When Ba₃Er₂P₄S₁₆ in Pbcn is calculated with revTPSS, the a-axis lattice constant is 19.175 Å, the b is 10.318 Å and the cell length c is 12.638 Å. When it is measured, a = 19.078, b = 10.241, c = 12.568 Å (293 K, diffraction, on the paper's own axes).
When Ru₂Ir₄CoCu in C222 is calculated with PBEsol, the a-axis lattice constant is 5.264 Å, the b is 7.563 Å, the cell length c is 5.272 Å, the crystallographic density D_x is 17.30 g/cm³ and the mean distance to the closest neighbouring atom is 2.624 Å.
When a selenium-for-sulfur substitution (site 1 of 3) in GeS₂ in Fdd2 (1/24 substitution) is calculated with r2SCAN, the a-axis lattice constant is 11.14 Å, the b is 22.78 Å, the cell length c is 7.991 Å, the average bond length at the dopant site (2 nearest neighbors) is 2.356 Å and the change in average atomic volume is 0.717 %.
When CaCu₂As₂ in P4/nmm is calculated with r2SCAN, the a-axis lattice constant is 4.158 Å, the cell length c is 10.21 Å, the crystallographic density D_x is 5.969 g/cm³ and the mean distance to the closest neighbouring atom is 2.568 Å.
When Al2BP2As in I-4m2 is calculated with r2SCAN, the a-axis lattice constant is 3.653 Å, the cell length c is 16.25 Å, the crystallographic density D_x is 3.088 g/cm³ and the mean distance to the closest neighbouring atom is 2.236 Å.
We ran r2SCAN+D3(BJ) on ordered SnS₁.₅Se₀.₅ in P-1 (ε_biax = +0.8% in the (100) plane) and found that its a-axis lattice constant is 6.459 Å, its b is 7.458 Å, its cell length c is 7.459 Å, its crystallographic density D_x is 4.676 g/cm³, its mean distance to the closest neighbouring atom is 2.599 Å and its min. Se–1NN distance is 2.690 Å.
We ran r2SCAN on BaIn₂O₄ in P2₁/c and found that its a-axis lattice constant is 10.424 Å, its b is 5.847 Å, its cell length c is 14.478 Å and its beta is 110.06 degrees.
When CuIrAl₁₀ in Pmmm is calculated with r2SCAN, the a-axis lattice constant is 2.843 Å, the b is 5.583 Å, the cell length c is 11.41 Å, the crystallographic density D_x is 4.819 g/cm³, the mean distance to the closest neighbouring atom is 2.689 Å and the min. Cu–1NN distance is 2.587 Å.
When Cu3Au-type VIr₃ is calculated with r2SCAN, the a-axis lattice constant is 3.809 Å, the crystallographic density D_x is 18.85 g/cm³, the mean distance to the closest neighbouring atom is 2.694 Å, the min. Ir–1NN distance is 2.694 Å and the longest Ir–X distance (X = first-shell neighbor) is 2.694 Å. Experimentally, it has a = 3.812 Å (L1_2).
We ran r2SCAN on dolomite CaMg(CO₃)₂ and found that its a-axis lattice constant is 4.810 Å and its cell length c is 15.938 Å. Experiment gives it a = 4.807, c = 16.002 Å (dolomite, 297 K).